CaP$_{2}$O$_{4}$ (I4/mmm, No. 139); r2SCAN meta-GGA (remark: doubtful: two programs disagree under PBEsol); lattice constant c: 18.09 Å
BeMg$_{2}$Zn$_{2}$Te$_{5}$ (R3m, No. 160), uniaxially strained by -2.4% along [1$\bar{1}$00]; DFT (PBEsol); lattice constant c: 53.93 Å; density: 4.825 g/cm³; mean distance to the nearest neighbour: 2.600 Å; shortest distance from Te to its first shell of neighbours: 2.423 Å; longest distance from Te to its first shell of neighbours: 2.782 Å; mean transverse strain: 0.707 %
W$_{2}$SO$_{5}$ (P4mm, No. 99), +0.5% (110) biaxial strain; HSE06 hybrid DFT (remark: doubtful: two programs disagree under PBEsol); lattice constant c: 5.776 Å; shortest distance from W to its first shell of neighbours: 1.682 Å
ordered K$_{0.5}$Rb$_{1.5}$PtH$_{2}$ (P$\bar{4}$m2, No. 115), uniaxially strained by -0.8% along [100]; r2SCAN meta-GGA; lattice constant c: 8.034 Å; density: 4.409 g/cm³; mean distance to the nearest neighbour: 2.135 Å; shortest distance from H to its first shell of neighbours: 1.656 Å; longest distance from H to its first shell of neighbours: 1.657 Å; mean transverse strain: 0.248 %
CO$_{2}$ (P4$_{2}$/mnm, No. 136), at p = 1 GPa; HSE06+D3; lattice constant c: 4.690 Å; density: 1.777 g/cm³; mean distance to the nearest neighbour: 1.161 Å; shortest distance from O to its first shell of neighbours: 1.161 Å; longest distance from O to its first shell of neighbours: 1.161 Å [measured: CO2 (dry ice, Pa-3) at ambient pressure: density 1560 kg/m³]
C$_{10}$H$_{5}$F$_{5}$Fe (P2$_{1}$/m, No. 11); HSE06+D3 (remark: doubtful: two programs disagree under rVV10); lattice constant c: 6.978 Å [measured: a = 6.632, b = 10.479, c = 7.011 Å (single crystal, 100 K, single-crystal X-ray diffraction, on the paper's own axes)]
MgHg$_{5}$ZnTe$_{7}$ (R3m, No. 160); r2SCAN meta-GGA (remark: doubtful: two programs disagree under PBEsol); lattice constant c: 78.67 Å
ordered Hf$_{0.75}$Ti$_{0.25}$Se$_{2}$ (P$\bar{3}$m1, No. 164), substitutional Br on the Se site (site 3 of 4), site fraction 1/24; r2SCAN+D3(BJ) (remark: doubtful); lattice constant c: 24.69 Å
MgY$_{2}$Ni$_{9}$ (R3m, No. 160), +0.75% (10$\bar{1}$0) biaxial strain; DFT (PBEsol); lattice constant c: 23.85 Å; density: 7.511 g/cm³; mean distance to the nearest neighbour: 2.502 Å; shortest distance from Ni to its first shell of neighbours: 2.398 Å; longest distance from Ni to its first shell of neighbours: 2.466 Å; strain normal to the (10-10) plane: -0.665 %
paraguanajuatite (Bi$_{2}$Se$_{3}$), uniaxially strained by -1.2% along [11$\bar{2}$0]; r2SCAN+D3(BJ); lattice constant c: 29.41 Å; density: 7.532 g/cm³; mean distance to the nearest neighbour: 2.889 Å; shortest distance from Bi to its first shell of neighbours: 2.844 Å; longest distance from Bi to its first shell of neighbours: 3.072 Å; mean transverse strain: 0.387 % [measured: unstrained Bi2Se3 (rhombohedral, R-3m): a = 4.14, c = 28.701 Å (300 K, hexagonal setting, powder XRD); unstrained Bi2Se3 (tetradymite, R-3m): density 7.51 g/cm³]